Computed values

* BiNiO3 (P-1): r²SCAN+U volume per atom 11.8 Å³/atom
* Mg2YTaO6 (R3): MACE-MPA-0 (machine-learned potential) volume per atom 12.0 Å³/atom
* Gd4Hf3O12 (P-1): r²SCAN volume per atom 13.4 Å³/atom
* TmOF (P21/c): r²SCAN volume per atom 13.3 Å³/atom
* Mg4RhCu (P4/mmm): LDA volume per atom 16.4 Å³/atom
* FeV2O6 (C2/c): r²SCANh volume per atom 13.7 Å³/atom
* InSbS3 (Cmc21): rVV10 volume per atom 24.8 Å³/atom
* Na3ScCl6 (P21/c): r²SCAN volume per atom 23.5 Å³/atom
* SnSi3 (R3m), -0.8% biaxial strain in the (0001) plane: GFN1-xTB (tight binding) volume per atom 23.9 Å³/atom
* K2LiOCl (P4/mmm): r²SCAN volume per atom 21.1 Å³/atom
* LiWO3 (C2/m): r²SCAN+U volume per atom 11.3 Å³/atom
* Al2B4N3P3 (C222): r²SCAN volume per atom 10.2 Å³/atom
* PtMn (P4/mmm), +2.25% [100] uniaxial strain: HSE06 volume per atom 15.4 Å³/atom [lab value: unstrained PtMn (P4/mmm): volume = 13.79 Å³/atom (diffraction)]
* BaIr2O6 (P-31m): mBEEF volume per atom 15.2 Å³/atom
* Eu3Au2 (R-3): r²SCAN volume per atom 29.7 Å³/atom
* CdLa2MnO6 (R-3): MACE-MPA-0+D3(BJ) (machine-learned potential) volume per atom 13.1 Å³/atom
* HfTiAg (P4/nmm): r²SCAN volume per atom 18.7 Å³/atom
* ordered Mg0.5Zn0.5Cl (C2/m): r²SCAN (remark: doubtful: it relaxed to a cell whose proportions differ from the given one's by over 8%) volume per atom 26.6 Å³/atom
* La5SiTe4 (I4/m): r²SCAN+rVV10 volume per atom 33.2 Å³/atom
* BaY2Si2S8 (Cc): r²SCAN volume per atom 23.9 Å³/atom
* Rb2Ag2ThS4 (C2/m): r²SCAN+rVV10 volume per atom 25.9 Å³/atom
* ZrTi7Co5 (Imm2): r²SCAN volume per atom 14.6 Å³/atom
* Rb3Sr2CeO6 (C2/m): r²SCAN volume per atom 19.0 Å³/atom
* ScCrO4 (C2221): r²SCAN+U volume per atom 12.7 Å³/atom